C15 HfCo₂ in #227 by OFR2 → lattice constant a 6.818 Å; vs expt.: a = 6.898 Å (diffraction)